* CaMg2Bi2 (space group P-3m1): GGA-PBEsol lowest zone-centre optic mode frequency (negative when imaginary) 57.56 cm⁻¹, isotropic average of the lattice thermal conductivity tensor at 300 K 3.845 W/(m·K), κL (⊥ c, 300 K) 3.769 W/(m·K), c-axis lattice thermal conductivity at 300 K 3.995 W/(m·K), isotropic average of the lattice thermal conductivity tensor at 300 K in the absence of isotopic disorder 3.862 W/(m·K); vs experiment: thermal conductivity = 2.91 W/(m K) (polycrystal, 295 K, less the electrons' part, measured total less Wiedemann-Franz electronic part), thermal conductivity = 2.9 W/(m K) (polycrystal, 302 K, less the electrons' part)